[LDA] MnB₄ [P2₁/c]: polycrystalline shear modulus G = 259 GPa, aggregate Young's modulus = 604 GPa, isotropic Poisson ratio ν = 0.168, C11 = 576 GPa, C12 = 102 GPa, C13 = 118 GPa
[r²SCAN] Al₅Mn₃ [I4/mmm]: logarithmic volume derivative of the magnetic moment = 1.18, bulk modulus = 100 GPa
[r²SCAN] NiNb₂ [I4/mcm], ε_biax = +0.8% in the (100) plane: minimum optical phonon frequency ω_min at the Γ point (imaginary modes negative) = 86.97 1/cm
[r²SCAN shifted to the HSE06 gap] TaGaO₄ [Cmmm]: refractive index along the a axis at 589 nm = 2.18, n (E ∥ b, λ = 589 nm) = 2.03, n (E ∥ c, λ = 589 nm) = 2.21
[r²SCAN] Fe₉Ti₂Sc [R3̄m]: ρλ along the worst axis = 43.5 ×10⁻¹⁶ Ω m², transport spin polarisation = 15 %
[r²SCAN] MgSiO3 [Pbca]: electron polaron coupling constant α = 1.91, electron polaron binding energy = 167 meV, electron polaron mass = 0.64 m_e, hole polaron coupling constant (Froehlich alpha) = 9.75, mean LO phonon frequency ω_LO = 85 meV
[r²SCAN] AlZn₃Ag₄La₂ [P4̄m2]: ΔH_f = -0.28 eV/atom
[r²SCAN] Zn₇CuY₂ [P4̄m2]: volume-specific absorption cross-section σ_abs/V of a small sphere in H₂O (400–700 nm) = 29 μm²/μm³, volume-specific absorption cross-section σ_abs/V of a small sphere in H₂O (700–1350 nm) = 2.9 μm²/μm³
[r²SCAN] Nb4NiSi [P4/mcc], (001) surface, ending in NiSi over 4 Nb and, on the other side, ending in 4 Nb over NiSi: surface energy averaged over both terminations = 2.68 J/m², directionally averaged mean tensile surface stress f = 2.3 N/m
[r²SCAN+rVV10] Au(110) (Fm3̄m) grown on Sc₄C₃(110) (I4̄3d): shortest interatomic distance across the interface = 2.15 Å, interface dipole barrier = 1.89 eV
[HSE] AgRu₅W₂ [Amm2] (remark: doubtful: it includes the strain energy of another functional's geometry): ΔH_f = 0.14 eV/atom
[r²SCAN] Mg₅ScLa₂ [I4/mmm]: abs(C_Q) for Sc = 1.65 MHz, frequency of the uppermost Sc NQR line = 0.354 MHz
[r²SCAN+rVV10] Bi₃AlBa₃ [Cmce]: volume = 40.3 Å³ per atom
[r²SCAN] TbCd3 [P63/mmc], (0001) surface: electron work function = 3.80 eV
[EAM (force field)] Pt₃Fe [I4/mmm], ε_biax = -1.5% in the (001) plane: volume = 13.8 Å³ per atom [experimental value: unstrained Pt3Fe (Pm-3m): volume 14.42 Å³/atom (diffraction)]
[r²SCAN+rVV10] CoB(110) (Pnma) grown on TiC(100) (Fm3̄m), lattice match 2: work of separation W_sep = 3.56 J/m², shortest interatomic distance across the interface = 1.55 Å, contact potential difference V_CPD = 0.682 eV
[r²SCAN] MnZn₃Se₄ [I4̄2m]: volume = 23.4 Å³ per atom
[HSE] α-VLi₃F₆: ε_∞ = 2.13, refractive index (RI) = 1.46, birefringence magnitude = 0.035, R (below E_g) = 0.035, electronic contribution to the polarizability = 6.56 Å³ per formula unit
[r²SCAN] InBeRbF₆ [P2₁/m]: Rb 4p PDOS per atom integrated over occupied states = 5.9, occupied Rb 4p band center relative to the valence band maximum = -6.18 eV, In 5s PDOS per atom integrated over occupied states = 0.4, occupied In 5s band center relative to the valence band maximum = -4.39 eV, In 5p PDOS per atom integrated over occupied states = 0.6, occupied In 5p band center relative to the valence band maximum = -2.80 eV
[r²SCAN] CuLi₂F₅ [C2/c]: volume = 10.0 Å³ per atom
[r²SCAN+rVV10] AgNa₂Sb [Cmcm], 121Sb Mössbauer effect: δ_IS (Sb, rel. to InSb) = 0.92 mm/s, eQV_zz(Sb) = 3.62 mm/s, V_zz(Sb) = -8.25 ×10²¹ V/m², asymmetry parameter of the electric field gradient at Sb = 0.81
[optPBE-vdW] Au₆ZrMg [C2/m], Ta-on-Zr substitution, 1/4 substitution: substitution energy E_sub = 1.99 eV
[GGA-PBEsol] ZnGaInO₄ [R3m], uniaxially strained by -2% along [0001]: minimum optical phonon frequency ω_min at the Γ point (imaginary modes negative) = 87.43 1/cm, lattice thermal conductivity (κ_xx + κ_yy + κ_zz)/3 at 300 K = 19.61 W m⁻¹ K⁻¹, κ_L (⊥ c, 300 K) = 21.34 W m⁻¹ K⁻¹, mean phonon thermal conductivity κ_ph at 300 K, excluding phonon-isotope scattering = 19.97 W m⁻¹ K⁻¹
[r²SCAN+rVV10] BiPb₂LiSe₄ [P2/m]: ΔH_f = -0.72 eV/atom
[r²SCAN] Y2RhZn [P21/m]: ε_2^inter(3 eV) = 12, ε_2^inter(5 eV) = 5.1
[HSE] MgCu2TiSe4 [I-4], on the lattice of MgCu2TiS4: calculated E_g^dir = 2.307 eV
[r²SCAN] AuPd₂Mg₂Sc₅ [P4/mbm]: hyperbolic window width = 0.00 eV, ⟨ε_2^inter⟩ (800–2500 nm) = 40
[r²SCAN+U+rVV10] Fe₂CdTlCl₈ [P1]: Fe–Cl nearest-neighbor distance = 2.17 Å, Cd–Cl nearest-neighbor distance = 2.54 Å, Tl–Cl nearest-neighbor distance = 3.06 Å
[r²SCAN+rVV10] MnCoCuTe₃ [P2₁/m]: average Bader charge of Cu = 0.15 e, average Bader charge of Co = 0.14 e, average Bader charge of Mn = 0.85 e, average Bader charge of Te = -0.38 e
[r²SCAN] Pd₇GeSb₂ [I4/mmm]: second-order elastic constant C11 = 177 GPa, second-order elastic constant C12 = 128 GPa, second-order elastic constant C13 = 127 GPa, second-order elastic constant C33 = 199 GPa, second-order elastic constant C44 = 69.9 GPa, second-order elastic constant C66 = 68.4 GPa
[GW (G0W0 from HSE06)] CaTi2O4-type Fe₃O₄: calculated direct band gap = 1.51 eV, calculated E_gap with SO coupling = 1.33 eV, Z(VBM) = 0.66, QP renormalization factor Z_CBM = 0.68
[r²SCAN+rVV10] USr₃S₇ [Imm2]: mean Sr Bader volume = 18.6 Å3, mean U Bader volume = 18.6 Å3, mean S Bader volume = 28.4 Å3